Calculated properties

## monoclinic S4 Sc3 (C2/m)
r2SCAN results
Re(ε) at 633 nm: 3.9
dielectric loss factor ε″ at 633 nm wavelength: 0.78

## monoclinic Hf1 Pt1 S6 Zr1 (Cm), on the lattice of HfZrPtSe6
GW (G0W0 from HSE06) results
calculated band gap Eg: 2.48 eV

## cubic Pd7 Ti1 (Fm-3m)
HSE06 results
calculated band gap Eg: 0.00 eV

## monoclinic Br1 Rh1 Se1 (C2/m)
r2SCAN+rVV10 results
center-to-center distance between adjacent layers in the bulk: 5.82 Å
nearest atom-pair distance across the interlayer gap: 3.59 Å

## rhombohedral In3 Na4 O8 Ru1 (R-3m)
r2SCAN results
electric field gradient Vzz at In: 5.38 ×10²¹ V/m²
η of the EFG at In: 0.17
absolute value of the nuclear quadrupole coupling constant of indium: 100 MHz
highest pure quadrupole resonance frequency of indium: 16.7 MHz
electric field gradient Vzz at Ru: 17.7 ×10²¹ V/m²
η of the EFG at Ru: 0.00

## orthorhombic Be1 O4 Zn3 (Pmn2_1)
r2SCAN results
slope of the CB edge energy vs. temperature at T = 300 K in a fixed cell: -0.18 meV/K
CBM ZPR (fixed lattice): -117 meV
electron–phonon renormalisation of the conduction band minimum at 300 K with fixed lattice parameters: -146 meV

## rhombohedral thallium arsenic selenide (R3m)
vdW-DF3-opt2 results
rigidity modulus μ of the isotropic aggregate: 7.15 GPa
Young's modulus of a randomly oriented polycrystal: 19.5 GPa
ν_iso: 0.361
single-crystal elastic constant C11: 31.8 GPa
single-crystal elastic constant C12: 17.2 GPa
single-crystal elastic constant C13: 19.9 GPa
measured: C11 33.9 GPa (acoustic velocity)

## Pd6AuIn2 (C2/m)
r2SCAN results
electric field gradient Vzz at In: -0.46 ×10²¹ V/m²
η of the EFG at In: 0.50
absolute value of the nuclear quadrupole coupling constant of indium: 8.57 MHz
highest pure quadrupole resonance frequency of indium: 1.40 MHz

## Gd3Ru (Pnma)
r2SCAN results
Fermi-level DOS projected onto Gd 5d orbitals (per eV per Gd atom): 0.74
Fermi-level DOS projected onto Gd 4f orbitals (per eV per Gd atom): 0.025
Fermi-level DOS projected onto Ru 4d orbitals (per eV per Ru atom): 0.39

## a-O0.6364La0.1818Hf0.1818, Ce substitutional on Hf, mean over sites
HSE06 results
remark: this method missed its lab check; a learned potential made the glass; only 2 of 6 sites gave a value
unrelaxed charge transition level from E_VBM, 0 → +1 in the 0 geometry: -0.15 eV
0 → +1 charge transition level below the conduction band bottom, atoms fixed in the relaxed structure of charge state 0: 5.47 eV

## tetragonal Mg1 Ti2 W1 (P4/mmm)
r2SCAN results
worst-axis ρ0λ: 20.0 ×10⁻¹⁶ Ω m²

## orthorhombic Al1 O4 W1 (Cmmm)
r2SCAN+U shifted to the HSE06 gap results
calculated absorption onset energy minus bandgap: 0.24 eV
direct absorption onset at α = 10 μm⁻¹: 3.07 eV
direct-transition absorption coefficient α(589 nm): 1.1 per μm
ideal solar cell efficiency for a 0.5 μm thick absorber with direct absorption only: 12.6 %

## Ca2Rh5GaSi2 (P4/mbm)
r2SCAN results
calculated band gap Eg: 0.00 eV

## NbFe4P2 (P42/mnm)
r2SCAN results
electric field gradient Vzz at Nb: 2.14 ×10²¹ V/m²
η of the EFG at Nb: 0.74
absolute value of the nuclear quadrupole coupling constant of niobium: 16.6 MHz
highest pure quadrupole resonance frequency of niobium: 2.64 MHz
electric field gradient Vzz at Fe: -2.94 ×10²¹ V/m²
η of the EFG at Fe: 0.85

## MoN(0001) (δ-MoN type)–Os(0001) interface
r2SCAN+rVV10 results
interfacial work of separation: 3.71 J m-2
interfacial work of adhesion (bounded above by 2γ of the metal): 3.71 J m-2
contact angle: 89.0 deg
interface spacing: 1.30 Å

## hexagonal As1 Cs2 Sb1 Zn2 (P-6m2)
PET-OMat-S (machine-learned potential) results
single-crystal elastic constant C44: 10.61 GPa
νH: 0.211
longitudinal acoustic velocity (polycrystalline average): 3.185 km s⁻¹
transverse sound velocity vt of the polycrystalline aggregate: 1.928 km s⁻¹
elastic-constant Debye temperature TD: 193.9 K

## orthorhombic Au1 Cs1 Pa1 Te3 (Cmcm)
r2SCAN+rVV10 results
mean Cs Bader volume: 37.9 Å³
mean Au Bader volume: 26.4 Å³
mean Pa Bader volume: 22.7 Å³
mean Te Bader volume: 42.1 Å³

## Mg2HfZrN4 (P2/m)
PET-OMat-S (machine-learned potential) results
enthalpy of formation: -1.48 eV/atom

## orthorhombic Pt1 Si1 Y1 (Pnma)
r2SCAN results
elastic constant C44: 91.4 GPa
elastic constant C55: 74.5 GPa
elastic constant C66: 54.9 GPa

## tetragonal Au1 In3 Na1 Pb1 (P4/nmm)
r2SCAN results
enthalpy of formation: -0.26 eV/atom

## tetragonal titanium diantimonide (I4/mcm), n-type carriers
HSE06 with spin–orbit coupling results
thermopower at 300 K for a doping level of 1e+18 cm⁻³: -18 μV/K
thermopower at 300 K for a doping level of 1e+19 cm⁻³: -19 μV/K
thermopower at 300 K for a doping level of 1e+20 cm⁻³: -19 μV/K
thermopower at 300 K for a doping level of 1e+21 cm⁻³: -20 μV/K

## UPuN2 (R-3m)
r2SCAN results
Re(ε) at 633 nm: 3.8
dielectric loss factor ε″ at 633 nm wavelength: 13

## monoclinic Al6 C6 Cr8 Th3 Y1 (Cm)
PBEsol results
enthalpy of formation: -0.30 eV/atom

## ScCoPtAl (F-43m)
r2SCAN results
Fermi-level DOS projected onto Sc 3d orbitals (per eV per Sc atom): 0.39
Fermi-level DOS projected onto Co 3d orbitals (per eV per Co atom): 0.20
Fermi-level DOS projected onto Pt 5d orbitals (per eV per Pt atom): 0.12
Fermi-level DOS projected onto Al 3p orbitals (per eV per Al atom): 0.22

## orthorhombic Cr1 La2 O5 (Pnma)
r2SCAN+U results
elastic constant C11: 173 GPa
elastic constant C12: 89.5 GPa
elastic constant C13: 83.3 GPa
elastic constant C22: 234 GPa
elastic constant C23: 81.4 GPa
elastic constant C33: 144 GPa

## monoclinic C10H14CrN2NaO8 (C2/c)
r2SCAN+rVV10 results
modulus of elasticity in shear: 11.8 GPa
elastic modulus: 30.0 GPa
Poisson's ratio: 0.27
crystal density: 1.95 g/cc
bulk modulus: 20.4 GPa
universal anisotropy: 0.82

## In5Al (I4/mcm)
r2SCAN results
Re(ε) at 633 nm: -39
dielectric loss factor ε″ at 633 nm wavelength: 21

## ZrBi (Cmcm)
Eliashberg theory (on r2SCAN's linear response, with PBEsol's spin-orbit correction) results
electronic heat capacity coefficient calculated with r2SCAN, after any correction for spin-orbit interaction: 4.59 mJ/(mol K²)
anisotropic Eliashberg Tc (r2SCAN, with any spin-orbit correction): 0.8 K
λe-ph: 0.46
superconducting critical temperature Tc from the isotropic Eliashberg equations: 0.6 K
London magnetic penetration depth of the defect-free crystal (r2SCAN plus any SOC correction): 131 nm
r2SCAN superconducting coherence length in the clean limit, including any spin-orbit correction: 367 nm

## rhombohedral Ga1 In1 S1 Te1 (R3m), 2D sheet, 1 layer
r2SCAN+D3(BJ)-ATM+SOC results
cleavage energy Ecl: 0.23 J m-2

## TlCaSeCl (R3m)
r2SCAN+rVV10 shifted to the HSE06 gap results
long-wavelength index of refraction: 2.26
electronic part of the relative permittivity (εel): 5.10
index of refraction at 589 nm: 2.39
optical birefringence (λ → ∞): 0.009
birefringence at 589 nm: 0.002
Abbe no.: 12

## KRbSiF2Cl4 (Cm)
r2SCAN+D3(BJ) results
remark: doubtful: it includes the strain energy of another functional's geometry
enthalpy of formation: -2.33 eV/atom

## cubic B12 K1 Y1 (Fm-3m)
r2SCAN results
bare Drude plasma energy: 1.70 eV
lowest bulk plasmon energy: 0.55 eV
interband transition threshold: 2.01 eV
width of the transparency window above the plasmon: 1.46 eV
opaque-surface solar absorptance α_sol: 72 %
visible light transmittance of a 10 nm film: 51 %